Simulation summary

rhombohedral ordered ZnSe$_{0.5}$Te$_{0.5}$ in R3m
functional: DFT-PBEsol
remark: without LO-TO splitting
maximum zone-center phonon frequency (no LO-TO splitting): 212 cm⁻¹

Cu2MnAl-type Ti$_2$CoGa
functional: DFT-r2SCAN
shear modulus of elasticity: 66 GPa
Young's modulus (Y): 173 GPa

scheelite-type NaBiW$_2$O$_8$ in I$\bar{4}$
functional: DFT-HSE06
net magnetization: 0.00 μ_B/atom

titanite-type CaAlTaO$_5$
functional: DFT-r2SCAN
shear modulus of elasticity: 47.2 GPa
Young's modulus (Y): 125 GPa

hcp Hf in P6$_3$/mmc
functional: PET-OMAD-S (machine-learned potential)
volume: 21.7 Å³/atom
observed: volume = 22.35 Å³/atom (diffraction)

rock-salt ScSe in Fm$\bar{3}$m
functional: DFT-PBEsol
B$_0$: 91 GPa

orthorhombic Pb$_2$O(O$_2$) in Pcc2
functional: DFT-r2SCAN
volume: 19.9 Å³/atom
observed: Pb2O(O2) (P21/c): volume = 15.28 Å³/atom (diffraction)

Ca2TiSnO6 in Pmm2
functional: rigid-ion Morse (force field)
remark: doubtful
lowest optical-branch frequency at the BZ center (negative for an imaginary mode): 72.44 cm⁻¹

rhombohedral Ga$_2$HfSe$_4$ in R3m
functional: r2SCAN+rVV10
volume: 24.8 Å³/atom

hexagonal WC in P$\bar{6}$m2, -2.4% uniaxial strain along [0001]
functional: DFT-r2SCAN
N(E) within ~0.2 eV of E$_F$: 0.144 states/eV per atom
elastic strain energy: 18.41 meV atom⁻¹
uniaxial stress σ (positive in tension): -23.61 GPa

monoclinic MnCrO$_3$(OH) in Cc
functional: r2SCAN+U
maximum on-site magnetic moment: 2.77 μ_B
μ$_{0M}$: 1.18 T
FM stabilisation energy against the most favourable competing order: 6.2 meV per magnetic atom

tetragonal CsRbSe in P4/nmm
functional: r2SCAN+rVV10
B$_0$: 15 GPa

Pb3Eu2Te5 in I4/mmm
functional: r2SCAN+U, with Eu²⁺ and U = 5 eV
bottom of the unoccupied 4f states (r2SCAN+U): 9.5 eV
highest filled 4f level in r2SCAN+U: -0.8 eV

rhombohedral MgMnAu$_5$Zn$_3$ in R3m
functional: DFT-r2SCAN
volume: 16.1 Å³/atom

tetragonal KMgAs in P4/nmm
functional: DFT-HSE06
computed band gap: 2.05 eV

hexagonal SnTaSe$_2$ in P6$_3$/mmc
functional: DFT-r2SCAN
theoretical density: 8.04 g cm⁻³
decomposition energy (negative if stable): 22 meV atom⁻¹
cohesive energy (E$_{coh}$): 4.75 eV per atom
Fermi-level density of states: 0.30 per eV per atom